DFT results

compound, symmetry, system, experiment, functional, remark, highest Γ-point phonon frequency [cm^-1]
SiGe, P3m1, +4.5% biaxial strain in the (0001) plane, "Si0.5Ge0.5 (diamond-type random alloy, Fd-3m): highest zone-centre phonon = 490 cm⁻¹ (film, 300 K, Raman scattering)", r2SCAN, without LO-TO splitting, 397